According to DFT (r2SCAN), Mo2Ni3Ge (P63/mmc) has a volume per atom of 12.4 A^3/atom. At the DFT (r2SCAN) level, La3As2Te (P-3m1, No. 164) shows a volume per atom of 31.2 A^3/atom. According to DFT (r2SCAN), Ga2NbO5 (Pna21, No. 33) has a volume per atom of 11.8 A^3/atom. At the DFT-LDA level, TlIn4I2Br3 (Imm2, No. 44) shows a volume per atom of 34.9 A^3/atom. At the DFT (r2SCAN) level, Hf2Si (I4/mcm) shows a volume per atom of 18.5 A^3/atom. At the r2SCAN+U level, KSrMoF6 (P-31c, No. 163) shows a volume per atom of 18.0 A^3/atom. According to r2SCAN+rVV10, CdHSF (Pmn21, No. 31) has a volume per atom of 18.2 A^3/atom. At the DFT (r2SCAN) level, Ca4Cu3In (Pmm2, No. 25) shows a volume per atom of 25.5 A^3/atom. At the AM05 level, Zr3Ti6CN2 (C2/m) shows a volume per atom of 15.0 A^3/atom. According to r2SCAN+rVV10, BaSr2PbTe4 (Pmmm, No. 47) has a volume per atom of 38.0 A^3/atom. At the rev-vdW-DF2 level, Ta4SiC2As (P-6m2, No. 187) shows a volume per atom of 14.0 A^3/atom. At the DFT (r2SCAN) level, CaSn2 (Cmmm, No. 65) shows a volume per atom of 27.1 A^3/atom. At the DFT (PBEsol) level, BaGaBO3F2 (P63/m) shows a volume per atom of 12.2 A^3/atom. In experiments on it, the volume is 12.54 Å³/atom (diffraction). According to DFT (r2SCAN), PrCoGe3 (I4mm, No. 107) has a volume per atom of 18.3 A^3/atom. At the DFT (r2SCAN) level, Cs2AgF4 (Cmce, No. 64) shows a volume per atom of 21.3 A^3/atom. Experiment gives Cs2AgF4 (I4/mmm) a volume of 21.27 Å³/atom (diffraction). At the hybrid DFT (HSE06) level, Pd3C (R-3c, No. 167) shows a volume per atom of 13.0 A^3/atom.